DFT results

tetragonal Na2PdSnSe4 in #140 was studied in HSE06, where its calculated least direct gap equals 2.08 eV and its calculated band gap with spin-orbit coupling equals 1.79 eV. hexagonal LuCuO2 in #194 was studied in HSE06, where its calculated least direct gap equals 4.13 eV and its calculated band gap with spin-orbit coupling equals 3.88 eV. orthorhombic La(TeO3)Cl in #62 was studied in r²SCAN, where its calculated least direct gap equals 4.52 eV and its calculated band gap with spin-orbit coupling equals 4.43 eV. Within r²SCAN, tetragonal Li6Te2S in #139 is found to have a calculated least direct gap of 3.17 eV and a calculated band gap with spin-orbit coupling of 2.72 eV. CsLaZn2Br8 in R-3 was studied in HSE06, where its calculated least direct gap equals 4.37 eV, its calculated band gap with spin-orbit coupling equals 4.16 eV and its calculated least direct gap with spin-orbit coupling equals 4.33 eV. monoclinic Sn3S4 in #12 was studied in HSE06+D3, where its calculated least direct gap equals 0.65 eV, its density equals 4.98 g/cm³ and its energy above competing phases equals 93 meV/atom. orthorhombic BiGaTiS5 in #19 was studied in r2SCAN+rVV10, where its calculated least direct gap equals 0.88 eV. Li2O2 in R3m was studied in r²SCAN, where its calculated least direct gap equals 2.59 eV. As measured, Li2O2 (P63/mmc) has an optical gap of 3.0 eV (powder, 295 K, UV/Vis diffuse reflectance).